DFT results

- tetragonal As₃SeY₄ (space group I4/mmm): r²SCAN atomic volume 24.4 Å^3/atom
- orthorhombic ClH₂Rb (space group Pmmn): HSE computed electronic band gap 6.84 eV
- cubic ILi₆O₅P (space group F-43m): r²SCAN (remark: doubtful) hole effective mass (harmonic mean over directions) 3.499 m_0
- tetragonal AlCGaSc₂ (space group P4/mmm): r²SCAN (remark: metallic, and in good metals electrons carry most of the heat) Pugh's ratio B/G 1.23, longitudinal sound velocity v_L 7.67 km/s, v_t 4.79 km/s, average sound speed v_avg 5.28 km/s, θ_D 624 K, amorphous limit of the lattice thermal conductivity 1.5 W/m·K
- cubic LaAlO₃(100)/hexagonal GaN(11-20) heterojunction: r2SCAN+rVV10 with HSE06 band edges valence band offset of LaAlO₃ with respect to GaN -1.98 eV, conduction band offset of LaAlO₃ with respect to GaN -0.32 eV
- tetragonal BaCu₂Ge₂La (space group P4mm): PET-OMAD-S (machine-learned potential) atomic volume 23.1 Å^3/atom
- orthorhombic CNb₃Si (space group Cmcm), interstitial N: r²SCAN single-atom nitrogen binding energy in the host -0.32 eV, lattice volume expansion due to a single nitrogen interstitial 8.6 Å^3, change in total cell magnetisation on addition of one nitrogen atom 0.00 μB
- rhombohedral ordered PdGa₀.₇₅Al₀.₂₅ (space group R3): r²SCAN optical reflectivity R at 450 nm 53 %, optical reflectivity R at 550 nm 60 %, optical reflectivity R at 633 nm 53 %, optical reflectivity R at 650 nm 53 %
- tetragonal As₄BeCdGe₂ (space group I-4): r2SCAN + SOC (remark: The undoped crystal's own electrons and holes change the coefficient by 10 μV/K or more up to 10¹⁸ per cm³ at 600 K and up to 10¹⁹ at 900 K, and the second set's often at heavier doping and lower temperature too. Those values hang on the gap, and on giving electrons and holes the same relaxation time. r2SCAN usually makes a gap too narrow. HSE06 gives these bands a gap of 0.91 eV) intrinsic conductivity normalised by the relaxation time τ at 300 K 2.7e-05 ×10¹⁸ per Ω m s, intrinsic conductivity normalised by the relaxation time τ at 600 K 0.018 ×10¹⁸ per Ω m s, intrinsic conductivity normalised by the relaxation time τ at 900 K 0.22 ×10¹⁸ per Ω m s
- tetragonal BiHf₂Pd₉ (space group P4/mmm): r²SCAN NN Hf–Pd separation 2.78 Å, distance between nearest palladium atoms 2.79 Å, NN Pd–Bi separation 2.84 Å
- TaSi₂(0001)/Li₂Se(111): r2SCAN+rVV10 d_min (film–substrate) 2.52 Å, potential step due to the interface dipole 1.83 eV
- orthorhombic BHN₂Sr₂ (space group Pnma): r²SCAN m*_h,b 1.1 m_0, hole effective mass along the a axis 1.4 m_0, m_h* along c 2.7 m_0
- orthorhombic BGa₃P₄ (space group Amm2): GFN1-xTB (tight binding) softest optical mode frequency at q = 0 (negative if unstable) 70.12 cm-1
- 1T-ZrTe2 (space group P-3m1), (0001) surface: r²SCAN surface formation energy 0.05 J/m^2
- orthorhombic O₁₈Pb₂Se₅V₃ (space group Pnma): GGA-PBEsol lattice parameter a 16.751 Å, b lattice parameter 10.695 Å, unit-cell edge length c 9.026 Å [experimental value: a = 17.013, b = 10.71, c = 9.059 Å (293 K, diffraction, on the paper's own axes)]
- monoclinic AlO₄P (space group P2₁), n-type carriers: r2SCAN + SOC Seebeck coefficient α for a doping density of 1e+18/cm³ at 300 K -420 μV K⁻¹, Seebeck coefficient α for a doping density of 1e+19/cm³ at 300 K -228 μV K⁻¹, Seebeck coefficient α for a doping density of 1e+20/cm³ at 300 K -76 μV K⁻¹
- monoclinic GaN₅O₁₄ (space group C2): r2SCAN+rVV10 m_e* (DOS) 23 m_0, CB effective density of states at 300 K 2.7e+21 cm⁻³, energy distance from the lowest conduction band to the next 0.05 eV, DOS effective mass m*_DOS (holes) 27 m_0, 300 K effective density of valence-band states N_V 3.5e+21 cm⁻³, energy separation between the two highest valence bands 0.01 eV
- rhombohedral In₂Ta₃Te₆ (space group R32): r2SCAN+rVV10 absorptive part of the interband relative permittivity at 3 eV 13, absorptive part of the interband relative permittivity at 5 eV 12
- Ag2BeSiS4 (space group I-4), Si on S's site: r2SCAN with HSE06 band edges (remark: further charges may be stable) number of unpaired electrons per defect of charge +4 0.00, number of unpaired electrons per defect of charge +1 1, number of unpaired electrons per defect of charge -1 1, number of unpaired electrons per defect of charge -2 0.00
- monoclinic Ba₂LaMoO₆ (space group P2₁/c): r2SCAN+U formation energy relative to the convex hull 19 meV atom⁻¹, theoretical density 6.29 g/cm3
- monoclinic Bi₂PdPtSr (space group P2₁/m): r2SCAN+rVV10 plasma frequency 3.84 eV, √⟨v_F²⟩ 5.76 ×10⁵ m/s, ρλ 20.6 ×10⁻¹⁶ Ω m², minimum plasma frequency 2.95 eV, ω_p,max 4.27 eV, figure of merit ρλ along the optimal transport axis 16.6 ×10⁻¹⁶ Ω m²
- IrV3O9 (space group C2/c), W on V's site, site 8f at 0.12 0.1 0.18: r2SCAN with HSE06 band edges (remark: further charges may be stable) E_ZPL (hole capture, initial charge 0) 1.27 eV, Franck–Condon relaxation energy on hole trapping by the 0 charge state 0.22 eV, mean phonon energy ħω for hole capture at q = 0 80 meV, S (Huang–Rhys, lower bound) for h⁺ capture at q = 0 2.8, classical barrier ΔE_b for non-radiative hole capture in the 0 charge state 1.24 eV, photoluminescence peak energy for radiative recombination of a valence-band hole with the defect in charge state 0 1.05 eV
- MgO(100)/LaSF(001): r2SCAN+rVV10 work of separation per unit area 0.373 J/m^2, d_min (film–substrate) 2.93 Å, potential step due to the interface dipole -0.0758 eV
- trigonal Cl₆RbSrV (space group P312): r2SCAN+U+rVV10 300 K effective density of valence-band states N_V 5.6e+20 cm⁻³, valence-band separation E_v1 − E_v2 within the VBM spin channel 0.00 eV, energy separation between the spin-up and spin-down valence-band maxima 1.01 eV